DFT results

With r²SCAN+rVV10, we obtain for La4Bi3Te (I4/mmm) a density of 7.62 g/cm³, an energy above competing phases of -1 meV/atom, a cohesive energy of 4.85 eV/atom and a states at Fermi level of 0.30 per eV per atom.

Calculations on InHSe (No. 2) with rev-vdW-DF2 yield a volume of 25 Å³ per atom.

Calculations on Ag2GeTe3 (Imm2) with r²SCAN+rVV10 yield a density of 6.03 g/cm³, an energy above competing phases of 21 meV/atom, a cohesive energy of 3.03 eV/atom and a states at Fermi level of 0.17 per eV per atom.

With r²SCAN+rVV10, we obtain for Ba4SnBi4 (P42/nmc) a mean Bader basin volume (Ba) of 32.1 Å³, a mean Bader basin volume (Sn) of 27.2 Å³ and a mean Bader basin volume (Bi) of 57.6 Å³.

Calculations on TaPt2 (Immm) (at 6 GPa) with MACE-MPA-0 (machine-learned potential) (remark: without LO-TO splitting) yield a top optical phonon of 169 cm⁻¹.

Calculations on Sc6RuS2 (No. 189) with OFR2 yield a density of states within about 0.2 eV of the Fermi level of 0.911 states/eV per atom.

Calculations on Ni5GeAs2 (No. 71) with r²SCAN yield an electrons per atom (filled shells, As 4s) of 1.7, a band centre from the Fermi level (filled shells, As 4s) of -12.21 eV, an electrons per atom (filled shells, As 4p) of 3.7 and a band centre from the Fermi level (filled shells, As 4p) of -4.90 eV.

With LDA, we obtain for BaLuCuFeO5 (No. 99) (remark: not the ground state) a density of states within about 0.2 eV of the Fermi level of 0.418 states/eV per atom, a spin polarisation near the Fermi level of -32.36 % and a largest spin moment on one atom of 3.078 μB.

With r²SCAN with HSE06 band edges, we obtain for the N_Sb defect in Ti2Ni2GaSb (No. 122) (remark: further charges may be stable) a zero phonon line (hole capture at charge -1) of 0.51 eV, a relaxation energy (hole capture at charge -1) of 0.13 eV, a mean phonon energy (hole capture at charge -1) of 25 meV, a classical barrier to nonradiative capture (hole capture at charge -1) of 0.26 eV, an emission peak if radiative (hole capture at charge -1) of 0.38 eV and an emission width at 300 K (hole capture at charge -1) of 0.20 eV.

With r²SCAN, we obtain for La4Ni2Au (No. 9) a plasma frequency of 1.73 eV, a rms Fermi velocity of 1.86 ×10⁵ m/s, a resistivity times mean free path of 33.1 ×10⁻¹⁶ Ω m², a lowest plasma frequency of 1.65 eV, a highest plasma frequency of 1.84 eV and a resistivity times mean free path along best axis of 29.3 ×10⁻¹⁶ Ω m².

With r²SCAN, we obtain for the (011) face of Y3SiS2 (No. 71) (outermost layer S, subsurface Y and S) a work function of 4.0 eV.

Calculations on Cs3B6H12S4Br (No. 186) with r²SCAN yield a rms displacement at 298 K (Cs, c) of 0.164 Å, a rms displacement at 298 K (Cs, perpendicular to c) of 0.180 Å, a rms displacement at 298 K (B, c) of 0.152 Å, a rms displacement at 298 K (B, perpendicular to c) of 0.154 Å, a rms displacement at 298 K (H, c) of 0.214 Å and a rms displacement at 298 K (H, perpendicular to c) of 0.216 Å.

With r²SCAN, we obtain for the (110) face of Tl3ZnCl5 (No. 140) a surface energy of 0.2 J/m².

With BEEF-vdW, we obtain for LiAuSe (No. 63) (remark: doubtful: it relaxed to a cell whose proportions differ from the given one's by over 8%; without LO-TO splitting) a top optical phonon of 397 cm⁻¹.

Calculations on RbAgC2 (No. 131) with HSE yield an elastic constant C33 of 14.24 GPa, an elastic constant C44 of 2.66 GPa and a Poisson's ratio (Hill average) of 0.300.

Calculations on IrPd (No. 187) with HSE12 yield an elastic constant C13 of 208.5 GPa, an elastic constant C33 of 364.1 GPa, an elastic constant C44 of 19.45 GPa, a Poisson's ratio (Hill average) of 0.418, a longitudinal speed of sound in a polycrystal of 4.494 km/s and a transverse speed of sound in a polycrystal of 1.684 km/s.

Calculations on SrZrSiO5 (No. 15) with r²SCAN+SOC yield a r2SCAN gap with the coupling of 4.94 eV.

With r²SCAN, we obtain for KTeF5 (Pbcm) a mean electron mass of 1.10 electron masses.

With r²SCAN, we obtain for La3Zn2Si2 (No. 71) an elastic constant (C11) of 140 GPa, an elastic constant (C12) of 34.7 GPa, an elastic constant (C13) of 37.6 GPa, an elastic constant (C22) of 110 GPa, an elastic constant (C23) of 41.6 GPa and an elastic constant (C33) of 116 GPa.

With r²SCAN, we obtain for Mn2TiSi (No. 123) a shear modulus of 82 GPa.

Calculations on PuZr2F11 (No. 72) with r²SCAN yield an energy of formation of -4.1 eV per atom.

Calculations on Co2Si (No. 225) with HSE (remark: doubtful) yield an energy of formation of 0.2 eV per atom. Experimentally, Co2Si (Pnma) has a formation enthalpy of -114 kJ/mol (298 K).

With DD-RSH-CAM, we obtain for O vacancy in Na4MgTeO6 (C2) (site 4c at 0.23 0.48 0.3) (remark: further charges may be stable) a transition level above valence band (+2/+1) of 3.81 eV, a transition level below conduction band (+2/+1) of 3.17 eV, a transition level above valence band (+1/0) of 4.25 eV and a transition level below conduction band (+1/0) of 2.73 eV.

Calculations on Sr5Au2N2 (No. 12) with r²SCAN+rVV10 yield a nearest neighbours (Sr–N) of 2.34 Å and a nearest neighbours (Au–Au) of 2.74 Å.

With r²SCAN, we obtain for LiGd2AsS2 (No. 71) a net moment of 0.0 μB per atom.

With r²SCAN, we obtain for BaAu2Al (No. 194) a field gradient Vzz (Ba) of -15.0 ×10²¹ V/m², a field gradient's asymmetry (Ba) of 0.00, a quadrupole coupling size (Ba) of 85.7 MHz, a highest NQR line (Ba) of 42.9 MHz, a field gradient Vzz (Al) of 2.86 ×10²¹ V/m² and a field gradient's asymmetry (Al) of 0.00.

Calculations on CoNi4Cu3 (No. 10) (under biaxial strain of +2% in the (001) plane, other dimensions fixed) with PET-OMat-S (machine-learned potential) yield an energy relative to the unstrained cell of 11.19 meV/atom and a mean in-plane stress, positive in tension of 7.630 GPa.

Calculations on BaNiO3-type BaTiS3 with HSE06+SOC yield a mean electron mass of 0.22 electron masses.

With HSE06+SOC, we obtain for hole carriers in Pt2NiGe (No. 69) a highest power factor over relaxation time (300 K) of 13 ×10¹⁰ W/(m K² s), a highest power factor over relaxation time (600 K) of 28 ×10¹⁰ W/(m K² s) and a highest power factor over relaxation time (900 K) of 24 ×10¹⁰ W/(m K² s).

Calculations on Ac2CoSi3 (Fmmm) with r²SCAN yield an energy of formation of -0.6 eV per atom.

Calculations on CaLaON (No. 123) with r²SCAN yield an electron Frohlich coupling of 1.57, an electron polaron binding of 99 meV, an electron polaron mass of 0.55 m_e, a hole Frohlich coupling of 2.03, a hole polaron binding of 129 meV and a hole polaron mass of 0.98 m_e.

Calculations on Ba2BiFeS5 (No. 62) with r²SCANh yield a spin moment of Fe of 3.62 μB. Measurements on it find an ordered moment of 3.78 μB (orthorhombic Pnma, for Fe, neutron powder diffraction).